Within PBEsol, tetragonal In₂Cu₂Pd₂ZrHf (P4̄m2) is found to have a mean atomic volume of 17 Å3/atom.
tetragonal TiRa₃S₅ (I4/mcm) was studied in r²SCAN+rVV10, where its mean atomic volume equals 29 Å3/atom.
monoclinic SrHfAs₂O₈ (C2/m) was studied in r²SCAN, where its mean atomic volume equals 15 Å3/atom.
Within r²SCAN, cubic Mn₄TaMg (F4̄3m) is found to have a mean atomic volume of 14 Å3/atom.
trigonal InTiHfN (P3̄m1) was studied in MACE-MPA-0 (machine-learned potential), where its mean atomic volume equals 16 Å3/atom.
Within HISS+SOC, Ti2Mg (Cmcm) is found to have a mean atomic volume of 18 Å3/atom.
tetragonal Be₂WTa₂ (P4/mbm) was studied in r²SCAN, where its mean atomic volume equals 13 Å3/atom.
Within r²SCAN, monoclinic AgMoBaP₃ (P2₁/m) is found to have a mean atomic volume of 25 Å3/atom.
Within r²SCAN, a randomly mixed alloy of Zn₁.₂₅Mg₀.₇₅PN₃ (Cmc2₁) is found to have a mean atomic volume of 11 Å3/atom.
Within PBEsol, orthorhombic BiPdCs₂Sb (Amm2) (1/1 superlattice) is found to have a mean atomic volume of 39 Å3/atom.
Within PBEsol, monoclinic CoGdC₂ (Cc) is found to have a mean atomic volume of 12 Å3/atom.
Within PBEsol, cubic trigold nitride (Pm3̄m) is found to have a mean atomic volume of 19 Å3/atom.
Within r²SCAN, Ti2WGa (P4/mmm) is found to have a mean atomic volume of 16 Å3/atom.
Within r²SCAN, RuSi31 (Cm) is found to have a mean atomic volume of 20 Å3/atom.
triclinic Nb₅Ta₈ (P1̄) was studied in r²SCAN, where its mean atomic volume equals 18 Å3/atom.
tetragonal SnGa₄Sb₂Se (I4̄2m) was studied in optB86b-vdW, where its mean atomic volume equals 28 Å3/atom.
Within PBEsol, hexagonal CoHgS₂ (P6₃/mmc) is found to have a mean atomic volume of 18 Å3/atom.
Within HSE06, wurtzite indium monophosphide (P6₃mc) (-0.75% uniaxial strain parallel to [11̄00]) is found to have a mean atomic volume of 26 Å3/atom. When unstrained InP (F-43m) is measured, the volume is 25.03 Å³/atom (diffraction).
rhombohedral Al₃In₅N₄As₄ (R3m) was studied in r²SCAN, where its mean atomic volume equals 19 Å3/atom.
MoAs (P4/nmm) was studied in PET-OMAD-S (machine-learned potential), where its mean atomic volume equals 15 Å3/atom.
Within r²SCAN+rVV10, trigonal MgTlLi₂SbSe₄ (P3m1) is found to have a mean atomic volume of 25 Å3/atom.
monoclinic Y₅SiS₅ (C2/m) was studied in r²SCAN, where its mean atomic volume equals 24 Å3/atom.
Within r²SCAN+rVV10, trigonal MgBiLiBr₆ (P3̄1c) is found to have a mean atomic volume of 28 Å3/atom.
trigonal Al₆GaZn₈ (P3̄) was studied in r²SCAN, where its mean atomic volume equals 16 Å3/atom.